We ran PBEsol on anti-CdI2-type silver subfluoride (Ag2F) and found that its minimum optical phonon frequency ω_min at the Γ point (imaginary modes negative) is 81.90 1/cm, its mean coefficient of linear thermal expansion at room temperature is 23.58 10⁻⁶/K, its CTE perpendicular to c at room temperature is 29.57 10⁻⁶/K, its c-axis coefficient of thermal expansion (CTE) at room temperature is 11.59 10⁻⁶/K, its overall Grueneisen parameter (T = 300 K) is 2.558 and its constant-pressure heat capacity at room temperature is 75.90 J/(mol K). In the lab, it shows a linear thermal expansion coefficient of 23 10⁻⁶/K (295 K, neutron powder diffraction) and a linear thermal expansion coefficient of 28 10⁻⁶/K (in the basal plane, 295 K, neutron powder diffraction).
We ran PBEsol on rocksalt calcium selenide (CaSe) [No. 225] and found that its mean coefficient of linear thermal expansion at room temperature is 14.59 10⁻⁶/K, its overall Grueneisen parameter (T = 300 K) is 1.464, its constant-pressure heat capacity at room temperature is 48.48 J/(mol K) and its entropy at 298.15 K is 69.68 J/(mol K). Experimentally, it has a heat capacity of 11.5 cal/(mol K) (298.15 K) and a standard entropy of 67 J/(mol K) (single crystal, 298 K).
We ran a learned potential, quasi-harmonic to first order, at constant pressure, on a structure that the potential relaxed and DFT didn't on Tb2CdTl3 [No. 156] and found that its heat capacity at constant pressure at 300 K by a learned potential is 151.8 J/(mol K).
When PdAuSn [I4/mmm] is calculated with PET-OMAD-S (machine-learned potential), the minimum optical phonon frequency ω_min at the Γ point (imaginary modes negative) is 53.79 1/cm, the mean coefficient of linear thermal expansion at room temperature is 16.54 10⁻⁶/K, the overall Grueneisen parameter (T = 300 K) is 2.627, the constant-pressure heat capacity at room temperature is 75.99 J/(mol K) and the entropy at 298.15 K is 135.69 J/(mol K).
When CaRh2Ge2 [No. 139] is calculated with PBEsol, the minimum optical phonon frequency ω_min at the Γ point (imaginary modes negative) is 146.0 1/cm, the mean coefficient of linear thermal expansion at room temperature is 9.925 10⁻⁶/K, the overall Grueneisen parameter (T = 300 K) is 1.557, the constant-pressure heat capacity at room temperature is 119.40 J/(mol K) and the entropy at 298.15 K is 158.55 J/(mol K).
We ran a learned potential, harmonic, on a structure that the potential relaxed and DFT didn't on GdAlWO6 [No. 163] and found that its upper-to-lower edge frequency ratio of the lowest phonon band gap (machine-learning potential, 1 if no gap) is 1.09, its zero-point vibrational energy (ZPVE) from a machine-learning interatomic potential is 73.7 meV atom⁻¹ and its vibrational entropy at 298 K by a learned potential is 163.8 J/(mol K).
When BaS3 [P-421m] is calculated with PET-OMAD-S (machine-learned potential), the minimum optical phonon frequency ω_min at the Γ point (imaginary modes negative) is 74.01 1/cm, the mean coefficient of linear thermal expansion at room temperature is 21.85 10⁻⁶/K, the overall Grueneisen parameter (T = 300 K) is 1.642, the constant-pressure heat capacity at room temperature is 94.32 J/(mol K) and the entropy at 298.15 K is 136.16 J/(mol K).
We ran PBEsol on CaRu2As2 [No. 139] and found that its minimum optical phonon frequency ω_min at the Γ point (imaginary modes negative) is 142.4 1/cm, its mean coefficient of linear thermal expansion at room temperature is 10.88 10⁻⁶/K, its overall Grueneisen parameter (T = 300 K) is 1.649, its constant-pressure heat capacity at room temperature is 118.95 J/(mol K) and its entropy at 298.15 K is 156.05 J/(mol K).